compound & symmetry & system & functional & remark & calculated energy gap [eV] & expt. \\
\hline
Y2Ag2Te3S & Cm & - & hybrid DFT (HSE06) & - & 1.15 & - \\
KMnRhCl6 & P312 & - & hybrid DFT (HSE06) & - & 3.18 & - \\
monoclinic Na6Si3OS8 & #14 & - & r2SCAN+D4 & - & 4.15 & Na6Si3OS8 (monoclinic): band gap 3.57 eV \\
trigonal ordered Hf1.5Zr0.5CS & #164 & - & DFT (r2SCAN) & - & 0.00 & - \\
rhombohedral ordered Mg0.5Zn0.5O & #166 & - & DFT-PBEsol & - & 2.58 & Mg0.5Zn0.5O (alloy, P63mc): band gap 4.5 eV (film) \\
Al0.933Ru0.067P & #216 & substitutionally disordered alloy & hybrid DFT (HSE06) & - & 0.98 & - \\
rhombohedral Al2Ga4N3AsP2 & #146 & +0.8% biaxial strain parallel to (0001) & hybrid DFT (HSE06) & - & 0.00 & - \\
orthorhombic AlCa3Sb3 & #62 & - & hybrid DFT (HSE06) & - & 0.80 & band gap 0.65 eV \\
orthorhombic Al2PtCo3Ir2 & #47 & +1% biaxial strain parallel to (001) & HISS & - & 0.00 & - \\
orthorhombic KIO2Cl2 & #63 & - & hybrid DFT (HSE06) & - & 4.52 & - \\
L10 ZnPd & - & - & r2SCAN+rVV10 & - & 0.00 & - \\
(10-10) hexagonal Pd2ZrSb surface & #194 & 11.5 Å thick film & hybrid DFT (HSE06) & - & 0.00 & - \\
monoclinic C6H14O5 & #5 & under an applied pressure of 4.5 GPa & r2SCAN+D3(BJ) & - & 6.61 & - \\
merenskyite (PdTe2) & - & cell and ions relaxed in r2SCAN+rVV10 & HISS & - & 0.00 & band gap 0 eV (C6, a metal, no gap) \\
TaCoRu2 & P4/mmm & - & DFT (r2SCAN) & - & 0.00 & - \\
triclinic Li4Fe3SbP4O16 & #1 & - & r2SCAN+U & - & 1.66 & - \\
triclinic OsAgLi2Cl8 & #2 & - & hybrid DFT (HSE06) & - & 0.75 & - \\
Mg5NiPt4 & P4/mmm & - & DFT (r2SCAN) & - & 0.00 & - \\
rhombohedral PtN2O2 & #166 & under an applied pressure of 3 GPa & CAM-B3LYP+SOC & - & 6.72 & - \\
rhombohedral MgVC2O6 & #148 & - & hybrid DFT (HSE06) & - & 4.02 & - \\
tetragonal In3As2Sb & #119 & - & PBEsol0 & doubtful: the run may have ended in a false, metastable or unconverged electronic or spin state & 0.35 & - \\
tetragonal AlWNb2 & #123 & - & PBEsol+DMFT & - & 0.00 & - \\
orthorhombic HgCsI3 & #51 & - & G0W0 with spin-orbit coupling & - & 2.99 & - \\
Rb2AuF5 & P4/mmm & - & hybrid DFT (HSE06) & - & 2.15 & - \\